Computed values

formula	space group	system	theory	remark	result	experimental value
Li4GeO4	Cmcm	interstitial H	r2SCAN with HSE06 band edges	-	(+/-) transition level above the valence band 4.42 eV; (+/-) transition level below the conduction band 1.77 eV	-
(111)-oriented LiMgAuSn surface	F-43m	a half layer of Li termination above Sn and, on the other side, a half layer of Li termination above Mg	r2SCAN	-	average surface energy 0.57 J/m^2; average of the principal surface stresses (mean of both faces, tension positive) 2.5 N/m	-
Rb2HgZnF6	Fm-3m	-	r2SCAN shifted to the HSE06 gap	-	refractive index extrapolated to infinite wavelength 1.57; high-frequency dielectric constant 2.47; refractive index at a wavelength of 589 nm 1.59; ν_d 47; E_onset (direct absorption, α = 1/μm) 5.10 eV; theoretical absorption onset relative to the band gap 1.36 eV	-
zinc monosulfide (ZnS)	P6_3mc	-	r2SCAN	-	volume per atom 20 Å3/atom	volume = 19.78 Å³/atom (16-layer polytype, diffraction)
Ga2ThBr6	Pnnm	-	r2SCAN+rVV10 shifted to the HSE06 gap	-	refractive index for 589 nm light polarised parallel to the a-axis 2.05; refractive index for 589 nm light polarised parallel to the b-axis 2.16; refractive index along the c axis at 589 nm 2.11	-
lithium borofluoride (LiBF4)	P3_121	-	r2SCAN	-	static relative permittivity 4	-
SiHTe	C2/m	-	r2SCAN+rVV10	-	ΔE_hull 54 meV atom⁻¹; E_coh 3.22 eV atom⁻¹; ρ_calc 3.20 g cm⁻³; ΔH_f (incl. SOC) 0.003 eV atom⁻¹	-
HfFe4Pd	F-43m	-	LDA	-	net magnetization 1.3 μB/atom	-
Hf8Pd3In	P4/mmm	-	r2SCAN	-	second-order elastic constant C11 216 GPa; second-order elastic constant C12 78.9 GPa; second-order elastic constant C13 117 GPa; second-order elastic constant C33 140 GPa; second-order elastic constant C44 76.6 GPa; second-order elastic constant C66 59.2 GPa	-
BaRhSn	C2/m	-	r2SCAN	-	ε_1 at 633 nm 0.78; dielectric loss factor ε″ at 633 nm wavelength 16	-
SiN1.333 glass	-	Nb dopant on a Si site (NbSi)	HSE06	this method missed its lab check in oxides; a learned potential made the glass	standard deviation over sites of the vertical charge transition level above the VBM, charge +1 to 0 0.32 eV; standard deviation over sites of the vertical charge transition level above the VBM, charge 0 to +1 0.25 eV; standard deviation over sites of the vertical charge transition level above the VBM, charge 0 to -1 0.32 eV; standard deviation over sites of the vertical charge transition level above the VBM, charge -1 to 0 0.67 eV	-
NaMoSi2O6	C2/c	-	r2SCAN+U	-	electron DOS effective mass 4.5 m_0; effective DOS N_c (T = 300 K) 2.4e+20 cm⁻³; CB1–CB2 separation within the CBM spin channel 0.01 eV; effective hole mass 7.1 m_0; m*_DOS,h 12 m_0; valence band effective density of states N_v at 300 K 1e+21 cm⁻³	-
ZrPdNiGa	F-43m	-	mBEEF	-	density of states N(E) averaged over approximately E_F ± 0.2 eV 0.690 states/eV per atom; Fermi-surface average of v_F 3.836 10⁵ m/s	-
amorphous Co49Fe33Nb18	-	-	r2SCAN	a learned potential made the glass	density d 8.49 g cm⁻³	-
RbInSnF6	P312	-	r2SCAN shifted to the HSE06 gap	-	E_onset (direct absorption, α = 1/μm) 5.15 eV; theoretical absorption onset relative to the band gap 0.35 eV; E_onset (direct absorption, α = 10/μm) 5.16 eV; absorption coefficient at 589 nm from direct transitions 0.00 per μm; ideal PCE at 0.5 μm absorber thickness (direct transitions only) 0.0 %	-
AgO	P42/mmc	-	HSE06	-	theoretical band gap 0.0 eV	AgO (P21/c): band gap = 1.0 eV (lower end of a quoted experimental range)
Tl3Cu2F7	I4/mmm	-	r2SCAN+U	-	volume per atom 16 Å3/atom	-
In3Al5As3Sb5	R3m	-	HSE06	-	theoretical direct band gap 0.360 eV	-
Ru2Rh3Pt3	Immm	-	r2SCAN	-	ε_1 at 633 nm -30; dielectric loss factor ε″ at 633 nm wavelength 31	-
NaP3O8	C2/m	-	r2SCAN	-	energy separation between the two highest valence bands 0.54 eV	-
Zr6Ni16Si7	Fm-3m	(111) surface, no spin	r2SCAN	-	specific surface energy 2.4 J/m^2	-
In4Te3Se	Pmn21	-	r2SCAN+rVV10	-	V_zz at the Se nucleus -21.4 ×10²¹ V/m²; asymmetry parameter of the electric field gradient at Se 0.63	-
Zn2Mn(AsO4)2	P-1	-	r2SCAN+U	-	second-order elastic constant C11 172 GPa; second-order elastic constant C12 77.6 GPa; second-order elastic constant C13 63.7 GPa; second-order elastic constant C22 99.4 GPa; second-order elastic constant C23 60.8 GPa; second-order elastic constant C33 124 GPa	-
BaRh3Cu2	P6/mmm	-	HSE06	-	C33 193.3 GPa; C44 57.38 GPa; ν_H 0.333; polycrystalline longitudinal sound velocity 4.462 km/s; isotropic aggregate V_S 2.232 km/s; elastic Debye temperature θ_D 288.1 K	-